Calculated properties

Ge2IrRhTa2 (Pm)
functional: r2SCAN
atomic volume: 18 Å^3/atom

C4LaSi4 (P-6m2)
functional: r2SCAN
atomic volume: 18 Å^3/atom

AgNb6Ta (Pm-3)
functional: HSE06
atomic volume: 18 Å^3/atom

BiFeO6Pb2 (C2/m)
functional: r2SCAN
remark: not the ground state
atomic volume: 14 Å^3/atom

β-NNbO, +1% biaxial strain parallel to (010)
functional: r2SCAN
atomic volume: 11 Å^3/atom
experiment: unstrained NNbO (P21/c): volume 10.65 Å³/atom (diffraction)

Al4C4Si (Pnma)
functional: r2SCAN
atomic volume: 11 Å^3/atom
experiment: Al4C4Si (P63mc): volume 11.20 Å³/atom (298 K, diffraction)

C9H9Cl2N3O3S (P-1)
functional: r2SCAN+rVV10
atomic volume: 11 Å^3/atom

AuBa8N2 (C2/c)
functional: r2SCAN+rVV10
atomic volume: 50 Å^3/atom

SSe2Sr3 (Immm)
functional: SCAN+rVV10
atomic volume: 29 Å^3/atom

CeCl6InMg (P-31c)
functional: r2SCAN+U
atomic volume: 31 Å^3/atom

Ba2LaPt3Sn3 (R32)
functional: HSE06
atomic volume: 28 Å^3/atom

Cd3MgSeTe3 (Cm)
functional: r2SCAN
atomic volume: 33 Å^3/atom

Cd3BeS4 (I-42m)
functional: r2SCAN
atomic volume: 22 Å^3/atom

AlFeO6Sr2 (Fm-3m)
functional: TPSS
remark: not the ground state
atomic volume: 11 Å^3/atom

Re2Sc3Si3 (Cmcm)
functional: r2SCAN
atomic volume: 17 Å^3/atom
experiment: Re2Sc3Si3 (C2): volume 18.20 Å³/atom (diffraction)

NaSbSr (P63/mmc)
functional: PBEsol+D3
atomic volume: 31 Å^3/atom

Br3Ca3Sb (Pm-3m)
functional: MACE-MPA-0 (machine-learned potential)
atomic volume: 33 Å^3/atom

InKMo2O8 (P-3m1)
functional: r2SCAN
atomic volume: 18 Å^3/atom
experiment: InKMo2O8 (Pnma): volume 15.81 Å³/atom (diffraction)

As4CuZr2 (P-4m2), +0.75% biaxial strain parallel to (001)
functional: r2SCAN
atomic volume: 19 Å^3/atom

C52H46O4 (P-1)
functional: LDA
atomic volume: 8 Å^3/atom
experiment: volume 9.51 Å³/atom (100 K, diffraction)

Ba(AsF6)(BF4) (Pnma)
functional: r2SCAN
atomic volume: 15 Å^3/atom

Eu3In2P4 (Pnnm)
functional: vdW-DF-cx
atomic volume: 24 Å^3/atom
experiment: volume 25.59 Å³/atom (90 K, diffraction)

PdPt5Te12 (C2/m)
functional: rev-vdW-DF2
atomic volume: 26 Å^3/atom

Ru4Ti3W (P4/mmm)
functional: PET-OMat-S (machine-learned potential)
atomic volume: 15 Å^3/atom